{"formula": "monoclinic RbCuTiSeS2", "sg": "P21/m, no. 11", "xc": "r2SCAN + spin-orbit coupling", "r2SCAN band gap with spin-orbit coupling [eV]": 0.39}
{"formula": "MgZnTe2", "sg": "Cm", "case": "electrons", "xc": "r2SCAN + spin-orbit coupling", "300 K Seebeck coefficient when doped to 1e+18 carriers per cubic centimeter [uV/K]": -280, "300 K Seebeck coefficient when doped to 1e+19 carriers per cubic centimeter [uV/K]": -115, "300 K Seebeck coefficient when doped to 1e+20 carriers per cubic centimeter [uV/K]": -58}
{"formula": "monoclinic Ga2Se2S", "sg": "Cc, no. 9", "case": "T = 600 K", "xc": "r2SCAN meta-GGA", "Λ_median of heat-carrying phonons [nm]": 38, "median group velocity of heat-carrying phonons [km/s]": 2.0, "median lifetime of heat-carrying phonons [ps]": 17}
{"formula": "Zn0.875Cu0.125WO4", "sg": "P2/c", "case": "random alloy", "xc": "r2SCAN meta-GGA", "average first-neighbour Zn–O interatomic distance [Å]": 2.11, "average first-neighbour Cu–O interatomic distance [Å]": 2.08}
{"formula": "In2Te", "sg": "C2/m", "xc": "DFT (PBEsol)", "min. optical phonon freq. at Γ (imag. as negative) [cm⁻¹]": 10.94}
{"formula": "tsumoite (bismuth monotelluride)", "xc": "r2SCAN+rVV10", "formation energy [eV per atom]": -0.2, "observed": "formation enthalpy = -34 kJ/mol (298 K, EMF of concentration cells)"}
{"formula": "monoclinic C6Br6", "sg": "P21/c, no. 14", "xc": "DFT-LDA", "remark": "doubtful: it includes the strain energy of another functional's geometry", "formation energy [eV per atom]": 0.1}
{"formula": "tetragonal Ni2Pd2Pt5", "sg": "I4/mmm, no. 139", "xc": "r2SCAN meta-GGA", "largest atomic magnetic moment [Bohr magnetons]": 1.05, "net magnetization [T]": 0.42, "absolute spin polarisation at the Fermi level [%]": 54, "energy gain of the FM state over the most stable alternative spin configuration [meV per magnetic atom]": 20}
{"formula": "I4/m Ti5Te4(100) on I41/amd BaCu2O2(100)", "xc": "r2SCAN+rVV10", "remark": "this method failed a lab check: work of separation", "interface separation energy [J/m^2]": 0.73}
{"formula": "tetragonal TaNi7", "sg": "I4/mmm, no. 139", "xc": "EAM (force field)", "atomic volume [Å³ per atom]": 11}
{"formula": "monoclinic C12H11ClN4O2Pd", "sg": "C2/m, no. 12", "xc": "r2SCAN+rVV10", "energy above hull (E_hull) [meV per atom]": 333, "energy of cohesion [eV per atom]": 4.88, "ρ [g/cm3]": 2.06}
{"formula": "wurtzite CdSe", "sg": "P63mc", "case": "+0.75% uniaxial strain along [11-20]", "xc": "r2SCAN meta-GGA", "remark": "doubtful", "static dielectric constant ε0": 10, "observed": "unstrained CdSe (P63mc): static permittivity = 9.7"}
{"formula": "ZrTiMoRh", "sg": "P4mm", "xc": "r2SCAN meta-GGA", "absorption cross section per unit volume of a small sphere in water from 400 to 700 nm [μm²/μm³]": 12, "absorption cross section per unit volume of a small sphere in water from 700 to 1350 nm [μm²/μm³]": 3.9}
{"formula": "Ni2CoGe", "sg": "I4/mmm", "xc": "r2SCAN meta-GGA", "N(EF) [per eV per atom]": 0.72}
{"formula": "tetragonal Rh3PtIn4", "sg": "I4/mmm, no. 139", "xc": "r2SCAN meta-GGA", "optical dielectric constant (real part, 633 nm)": -0.63, "Im(ε) at 633 nm": 13}
{"formula": "monoclinic ordered TiTa0.5Nb0.5Bi", "sg": "P21/m, no. 11", "case": "superlattice period 2 + 2", "xc": "r2SCAN meta-GGA", "mean separation ⟨d⟩ between niobium and its 10 closest neighbors [Å]": 2.997, "mean separation ⟨d⟩ between tantalum and its 10 closest neighbors [Å]": 2.993}
{"formula": "BeHg2Zn2S5", "sg": "R3m", "xc": "r2SCAN meta-GGA", "min. optical phonon freq. at Γ (imag. as negative) [cm⁻¹]": 21.37, "lattice thermal conductivity at 300 K, averaged over x, y and z [W/(m K)]": 1.496, "κph(300 K) perpendicular to the c axis [W/(m K)]": 1.985, "average lattice thermal conductivity of the isotopically pure crystal at 300 K [W/(m K)]": 1.519}
{"formula": "Nb2RuPd6", "sg": "C2/m", "xc": "r2SCAN meta-GGA", "Nb-site Vzz [×10²¹ V/m²]": 1.18, "EFG asymmetry parameter η at the Nb site": 0.76, "Nb quadrupolar coupling constant CQ (absolute value) [MHz]": 9.10, "Nb NQR frequency ν_NQR (highest line) [MHz]": 1.44, "Ru-site Vzz [×10²¹ V/m²]": -8.06, "EFG asymmetry parameter η at the Ru site": 0.13}
{"formula": "alpha-NSe", "xc": "rVV10", "min. optical phonon freq. at Γ (imag. as negative) [cm⁻¹]": 32.49}
{"formula": "tetragonal KNpF8", "sg": "P4/nmm, no. 129", "xc": "r2SCAN meta-GGA", "mean net atomic charge of K from Bader analysis [e]": 0.94, "mean net atomic charge of Np from Bader analysis [e]": 3.30, "mean net atomic charge of F from Bader analysis [e]": -0.53}
{"formula": "orthorhombic CaLa2CoBi", "sg": "Imma, no. 74", "xc": "r2SCAN meta-GGA", "atomic volume [Å³ per atom]": 29}
{"formula": "tetragonal NbPt12In3", "sg": "P4/mmm, no. 123", "xc": "r2SCAN meta-GGA", "DOS at EF with SOC [per eV per atom]": 0.47}
{"formula": "MgHgSi2As4", "sg": "I-4", "case": "at 600 K", "xc": "r2SCAN meta-GGA", "a-axis lattice thermal conductivity [W/(m K)]": 1.7, "κ_lat (b axis) [W/(m K)]": 1.7, "LTC along the c-axis [W/(m K)]": 1.5}
{"formula": "Rb2Sc2NpS6", "sg": "C2/m", "xc": "HSE06 hybrid DFT", "calculated E_gap [eV]": 2.9}